hcp Mg (P63/mmc); DFT-PBEsol; third-law entropy at 298.15 K: 31.51 J/(mol K) [measured: standard entropy 32.68 J/(mol K) (298.15 K)]
HgSn7 (P6/mmm); r²SCAN, harmonic, at constant volume; harmonic heat capacity CV at 298 K (r2SCAN): 196.8 J/(mol K)
MgLa2GeO6 (R-3), element: La; r²SCAN, harmonic; r2SCAN first phonon gap ω_top/ω_bottom (no gap = 1): 1.07; phonon zero-point energy computed with the r2SCAN functional: 63.5 meV atom⁻¹; S_vib(298 K, r2SCAN): 203 J/(mol K); mean vibration frequency of lanthanum atoms with the r²SCAN meta-GGA: 130 cm^-1; lanthanum mean force constant ⟨F⟩ calculated with r2SCAN: 184 N/m; one-dimensional root-mean-square displacement of lanthanum at 0 K from r2SCAN: 0.0333 angstrom
bcc Nb, 8 GPa; DFT-PBEsol; orientation-averaged linear thermal expansion coefficient αL(300 K): 6.089 ppm/K; mean Gruneisen parameter ⟨γ⟩ (300 K): 1.583; CP(T = 300 K): 24.81 J/(mol K); third-law entropy at 298.15 K: 33.92 J/(mol K) [measured: Nb (Im-3m) at ambient pressure: Grüneisen parameter 1.68 (at normal volume (V/V0 = 1)), heat capacity 25.3 J/(mol K) (annealed), standard entropy 36.4 J/(mol K) (298.15 K, evaluated compilation); Nb (bcc, Im-3m) at ambient pressure: linear thermal expansion coefficient 7.31 10⁻⁶/K (291 to 573 K)]
Pd3Lu3Sb2As (P-62m); a learned potential, quasi-harmonic to first order, at constant pressure, on a structure that the potential relaxed and DFT didn't; heat capacity at constant pressure at 300 K by a learned potential: 224.1 J/(mol K)
antiperovskite Ca3NBi; DFT-PBEsol; lowest optical-branch frequency at the BZ center (negative for an imaginary mode): 100.4 cm^-1; orientation-averaged linear thermal expansion coefficient αL(300 K): 13.14 ppm/K; mean Gruneisen parameter ⟨γ⟩ (300 K): 1.399; CP(T = 300 K): 116.00 J/(mol K); third-law entropy at 298.15 K: 158.95 J/(mol K)
ZrTiO4 (I41/amd); PET-OMAD-S (machine-learned potential); lowest optical-branch frequency at the BZ center (negative for an imaginary mode): 130.2 cm^-1; orientation-averaged linear thermal expansion coefficient αL(300 K): 3.192 ppm/K; mean Gruneisen parameter ⟨γ⟩ (300 K): 0.723; CP(T = 300 K): 113.16 J/(mol K); third-law entropy at 298.15 K: 114.30 J/(mol K) [measured: ZrTiO4 (Pbcn): linear thermal expansion coefficient 7.37 10⁻⁶/K (298 to 773 K), heat capacity 114 J/(mol K) (298 K), standard entropy 116.7 J/(mol K) (298 K)]
Zr2N (P42/mnm); PBEsol, harmonic; top-to-bottom frequency ratio of the lowest-lying gap in the PBEsol phonon spectrum (1 when there is no gap): 1.58; PBEsol zero-point energy: 53.3 meV atom⁻¹; S_vib (298 K, PBEsol): 69.0 J/(mol K)
AlB2-type ZrB2; DFT-PBEsol; orientation-averaged linear thermal expansion coefficient αL(300 K): 4.655 ppm/K; mean Gruneisen parameter ⟨γ⟩ (300 K): 1.330; CP(T = 300 K): 48.18 J/(mol K); third-law entropy at 298.15 K: 34.89 J/(mol K) [measured: linear thermal expansion coefficient 5.69 10⁻⁶/K (298 to 773 K), heat capacity 12 cal/(mol K) (293 K), standard entropy 35.9 J/(mol K) (298 K)]
Au2Nb (P6/mmm), element: Au; PBEsol, harmonic; top-to-bottom frequency ratio of the lowest-lying gap in the PBEsol phonon spectrum (1 when there is no gap): 1; PBEsol zero-point energy: 24.9 meV atom⁻¹; S_vib (298 K, PBEsol): 114.6 J/(mol K); normalized first moment of the Au partial phonon DOS (PBEsol): 123 cm^-1; mean force constant of Au (PBEsol): 202 N/m; single-axis r.m.s. vibration amplitude of gold at 0 K calculated with the PBEsol functional: 0.0293 angstrom
NiAl2 (P-3m1); DFT-PBEsol; third-law entropy at 298.15 K: 77.04 J/(mol K)
PtRb2C2 (P-3m1); PET-OMAD-S (machine-learned potential); third-law entropy at 298.15 K: 189.90 J/(mol K)